Simulation summary

1. MgH2F4 (C2/m, monoclinic): r2SCAN+rVV10 density 2.57 g/cc, energy relative to competing phases 19 meV per atom, energy of cohesion 4.03 eV/atom
2. BaNi2Zn3In6 (P6/mmm, hexagonal): DFT (PBEsol) magnetization M 0.00 μB/atom
3. KAu3S2 (P-3m1, trigonal): HSE06 hybrid DFT theoretical electronic band gap 2.02 eV
4. rock salt strontium oxide (Fm-3m, cubic): G0W0@r2SCAN minimum direct G0W0 band gap (r2SCAN starting point) 5.74 eV, offset of the smallest direct gap above the band gap in G0W0 starting from r2SCAN 0.13 eV [expt.: smallest direct gap = 5.79 eV (NaCl structure, 2 K, at X)]
5. YTcB2 (Pnma): r2SCAN meta-GGA magnetization M 0.00 μB/atom
6. TiVB2 (P4/mmm), on the lattice of TiVC2: DFT (PBEsol) (remark: without LO-TO splitting) highest-frequency Γ mode without LO–TO splitting 788 cm^-1
7. Mn3Ni3SbAs2 (I-4m2, tetragonal): r2SCAN meta-GGA highest magnetic moment on any atom 3.85 Bohr magnetons, magnetic polarization J 1.01 T, magnitude of the spin polarization at the Fermi level 72 %, lowest energy among non-FM spin configurations, referenced to FM 148 meV per magnetic atom
8. 2H-tin disulfide (P-3m1, trigonal), biaxially strained by +1% in the (0001) plane: r2SCAN+D3(BJ) (remark: doubtful) reciprocal of the direction-averaged inverse hole effective mass 0.580 m0
9. antimony selenoiodide (Pnma, orthorhombic): r2SCAN, of the electrons alone linear birefringence 0.915, real part of the refractive index 3.126
10. AlRu (P63/mmc): DFT (PBEsol) electrical resistivity at 300 K 7.3 micro-ohm cm [expt.: AlRu (Pm-3m): resistivity = 14.3 μΩ cm (polycrystal, 300 K, van der Pauw)]
11. CsAuS3 (P2_1/m, monoclinic): r2SCAN+rVV10 density 4.98 g/cc, energy relative to competing phases 28 meV per atom, energy of cohesion 3.31 eV/atom
12. NaLaBe4N4 (I422, tetragonal): r2SCAN meta-GGA density 3.82 g/cc, energy of cohesion 5.07 eV/atom
13. NaCoS2(20-21) (P-3m1, trigonal), spin-restricted: r2SCAN+rVV10 γ_surf 0.89 J m⁻²
14. Tl2Ag2TeS (P21/m): r2SCAN+rVV10 shear modulus 13 GPa, tensile modulus 36 GPa
15. Mn2CoZnC (P4/mmm, tetragonal): r2SCAN meta-GGA heat of formation -0.05 eV/atom
16. BaCeN2 (P63/mmc): HSE06 hybrid DFT theoretical smallest direct band-gap energy E_g,dir 1.70 eV
17. CeTiGe (P4/nmm): DFT (PBE) density 6.57 g/cc, energy relative to competing phases 14 meV per atom, energy of cohesion 5.04 eV/atom, total DOS at the Fermi energy 1.91 per eV per atom
18. baddeleyite-type TiO2 (P21/c): r2SCAN+rVV10 min ω_opt(Γ) 132 cm^-1, maximum zone-center phonon frequency with LO-TO splitting 859 cm^-1
19. AgCrO4 (Cmcm, orthorhombic): r2SCAN+U highest magnetic moment on any atom 0.39 Bohr magnetons, magnetic polarization J 0.00 T, lowest energy among non-FM spin configurations, referenced to FM -48 meV per magnetic atom
20. CuZn3O4 (Cm, monoclinic): MACE-MPA-0 (machine-learned potential) G_Hill 30.48 GPa, Hill-averaged Young's modulus 84.49 GPa, ν (Hill average) 0.386, polycrystalline longitudinal sound velocity 5.484 km s⁻¹, polycrystalline transverse sound velocity 2.364 km s⁻¹, Debye temperature (elastic) 344.3 K
21. silver zinc phosphate (P2_1/c, monoclinic): r2SCAN meta-GGA cell volume per atom 14.0 Å³/atom [expt.: volume = 14.08 Å³/atom (296 K, diffraction)]
22. calcium hydride (P6_3/mmc, hexagonal): HSE06+D3 magnetization M 0.00 μB/atom
23. Li4Zn4PN3 (P-43m): DFT-LDA G_Hill 68.76 GPa, Hill-averaged Young's modulus 172.0 GPa, max. Γ phonon freq. (computed cell) 587.4 cm^-1, enthalpy of mixing ΔH_mix from the F-43m end members LiZnP and LiZnN 107.0 meV per atom, ν (Hill average) 0.251, polycrystalline longitudinal sound velocity 6.593 km s⁻¹
24. Ni2ZnGeSi (P3m1, trigonal): r2SCAN meta-GGA density 7.21 g/cc, energy of cohesion 4.14 eV/atom, total DOS at the Fermi energy 0.224 per eV per atom
25. potassium (Im-3m, cubic): DFT (PBEsol) cell volume per atom 71.0 Å³/atom [expt.: volume = 72.23 Å³/atom (78 K, diffraction)]
26. Fe2CoRh (Fm-3m): DFT (PBE) highest magnetic moment on any atom 3.01 Bohr magnetons, magnetic polarization J 2.00 T, magnitude of the spin polarization at the Fermi level 71 %, lowest energy among non-FM spin configurations, referenced to FM 101 meV per magnetic atom
27. HfRhGe (P-62m, hexagonal): r2SCAN meta-GGA magnetization M 0.00 μB/atom
28. RhCuIn2 (P4/mmm): DFT (PBEsol) density 10.09 g/cc, average nearest-neighbor distance 2.767 Å, cell parameter a 3.244 Å, c-axis length 6.197 Å, ⟨d⟩ from the In site to its 8 NNs 2.768 Å
29. CrH2IO6 (P1): r2SCAN meta-GGA bulk modulus K 90 GPa
30. ordered Hf0.5Zr0.5O2 (Pm, monoclinic): r2SCAN, of the electrons alone, at long wavelengths real part of the refractive index 2.204, linear birefringence 0.077
31. potassium tetrabromozincate (P2_1, monoclinic): r2SCAN meta-GGA electronic part of the relative permittivity (ε_el) 2.81
32. antiperovskite Sr3NSb (Pm-3m, cubic), 1 GPa: DFT (PBEsol) (remark: without LO-TO splitting) highest-frequency Γ mode without LO–TO splitting 245 cm^-1